C15 ErPt2: theory against experiment

Volume
- measured: 18.11 Å³/atom (diffraction)
- calculated, SCAN: 17.76 Å³/atom
- calculated, PBE0: 18.23 Å³/atom
- calculated, BEEF-vdW: 18.97 Å³/atom
- calculated, PBE: 18.71 Å³/atom
- calculated, LAK: 18.92 Å³/atom
- calculated, LDA: 17.55 Å³/atom
- calculated, r2SCAN+rVV10: 18.07 Å³/atom
- calculated, vdW-DF2: 20.38 Å³/atom
- calculated, HSE06: 18.25 Å³/atom
- calculated, vdW-DF3-opt2: 18.28 Å³/atom
- calculated, B3LYP: 19.04 Å³/atom
- calculated, vdW-DF-cx: 18.06 Å³/atom
- calculated, r2SCAN: 18.29 Å³/atom
- calculated, PBEsol: 17.96 Å³/atom

Lattice constant a
- measured: 7.575 Å (diffraction)
- calculated, PBE+D3: 7.577 Å
- calculated, HSE06: 7.594 Å
- calculated, vdW-DF-cx: 7.568 Å
- calculated, PBEsol: 7.554 Å
- calculated, OFR2: 7.561 Å
- calculated, r2SCAN0: 7.557 Å
- calculated, PBE0: 7.591 Å
- calculated, SCAN: 7.526 Å
- calculated, PBE: 7.658 Å
- calculated, LDA: 7.496 Å
- calculated, r2SCAN: 7.599 Å
- calculated, BLYP: 7.786 Å
- calculated, optB86b-vdW: 7.603 Å
- calculated, MS2: 7.54 Å

Formation energy
- measured: -323.3 kJ/mol, or -1.117 eV/atom (formation enthalpy, powder, direct synthesis calorimetry)
- calculated, rev-vdW-DF2: -1.124 eV/atom
- calculated, LAK: -1.116 eV/atom
- calculated, PBEsol: -1.124 eV/atom
- calculated, vdW-DF2: -1.088 eV/atom
- calculated, LDA: -1.146 eV/atom
- calculated, r2SCAN+D3: -1.199 eV/atom
- calculated, PBE+D3: -1.09 eV/atom
- calculated, PET-OMat (a learned potential that was trained on PBE), at its own relaxed structure and not DFT's: -1.122 eV/atom
- calculated, r2SCAN: -1.209 eV/atom
- calculated, PBE: -1.104 eV/atom
- calculated, optB88-vdW: -1.139 eV/atom
- calculated, BEEF-vdW, with its ensemble's spread: -1.072 eV/atom
- calculated, MS2: -1.12 eV/atom
- calculated, vdW-DF3-opt2: -1.127 eV/atom